First-principles data

1. Rb$_{2}$K$_{4}$CdP$_{2}$Te (P4/mmm): hybrid DFT (HSE06) computed band gap 1.29 eV
2. lithium protactinium hafnium sulfide Li$_{4}$PaHf$_{3}$S$_{8}$ (R$\bar{3}$m): DFT (r2SCAN) computed band gap 0.00 eV
3. cesium praseodymium sulfide CsPrS$_{2}$ (R$\bar{3}$m): hybrid DFT (HSE06) (remark: 4f levels left out) computed band gap 3.01 eV
4. rubidium praseodymium oxide RbPrO$_{2}$ (R$\bar{3}$m): hybrid DFT (HSE06) (remark: 4f levels left out) computed band gap 4.80 eV
5. La-Ga-Al compound LaGa$_{2}$Al$_{4}$ (Cmmm): hybrid DFT (HSE06) computed band gap 0.00 eV
6. Ca-Pt-Au compound Ca$_{2}$PtAu (Amm2), ε_[100] = -1.2%, uniaxial: WC computed band gap 0.00 eV
7. rubidium rhodium neptunium oxide Rb$_{2}$RhNp$_{3}$O$_{12}$ (P$\bar{1}$): DFT (r2SCAN) computed band gap 0.16 eV
8. Ba$_{3}$Sc$_{2}$Cu$_{2}$O$_{5}$Te$_{2}$ (I4/mmm): BEEF-vdW computed band gap 1.52 eV
9. C9H10N4O2 (P-1): hybrid DFT (HSE06) computed band gap 3.05 eV
10. BiMgO(PO$_{4}$) (P2$_{1}$/c): DFT (r2SCAN) computed band gap 4.54 eV
11. Ba-Rh-Pt-Sn compound Ba$_{2}$RhPt$_{3}$Sn$_{4}$ (P$\bar{4}$m2): DFT (r2SCAN) computed band gap 0.00 eV
12. rock-salt PbTe (Fm-3m), on the r2SCAN+rVV10 structure: hybrid DFT (HSE06) computed band gap 1.16 eV [lab value: band gap = 0.32 eV (rock salt, 300 K, earlier experiment)]
13. HgB$_{2}$C$_{8}$N$_{8}$ (P$\bar{3}$m1), external pressure of 1 GPa: r2SCAN+rVV10 computed band gap 4.97 eV
14. CoPdPt6Si4 (Pm): hybrid DFT (HSE06) computed band gap 0.00 eV
15. Zr4B3C (Pm-3m): DFT-PBEsol computed band gap 0.00 eV
16. CuGa$_{3}$P$_{2}$S$_{2}$ (P$\bar{4}$m2): hybrid DFT (HSE06) computed band gap 1.85 eV
17. Mg2SnGeP4 (I-4): DFT-PBEsol computed band gap 1.48 eV
18. RbCuCdS2 (Cmme): hybrid DFT (HSE06) computed band gap 3.07 eV
19. strontium cadmium oxide Sr$_{2}$CdO$_{3}$ (I4/mmm), external pressure of 16 GPa: LDA (VWN) computed band gap 1.87 eV
20. FeNiGe$_{2}$P$_{6}$ (C2): DFT (r2SCAN) computed band gap 0.00 eV
21. strontium scandium gallium sulfide Sr$_{2}$ScGaS$_{5}$ (Cmc2$_{1}$): hybrid DFT (HSE06) computed band gap 2.93 eV
22. BaBi (P-62m): hybrid DFT (HSE06) computed band gap 0.30 eV
23. rubidium iridium cadmium hydride RbIrCdH$_{6}$ (P312): hybrid DFT (HSE06) computed band gap 3.86 eV
24. ordered YAgTe₀.₅S₀.₅Se (#8): hybrid DFT (HSE06) computed band gap 1.59 eV